DFT results

Calculations on MnP-type PdSi (Pnma) with r2SCAN+SOC yield a cell volume per atom of 14.8 Å³ per atom. When it is measured, the volume is 14.65 Å³/atom (diffraction). With r2SCAN+D3(BJ), we obtain for triclinic C₁₂H₄F₄Cl₂Se₂ (P1̄, #2) a cell volume per atom of 13.3 Å³ per atom. Calculations on cristobalite-like BPO₄ with optB86b-vdW yield a cell volume per atom of 10.4 Å³ per atom. Experiment gives BPO4 (I-4) a volume of 10.38 Å³/atom (diffraction). With r2SCAN+rVV10, we obtain for tetragonal Hf₂Bi (I4/mmm, #139) a cell volume per atom of 22.9 Å³ per atom.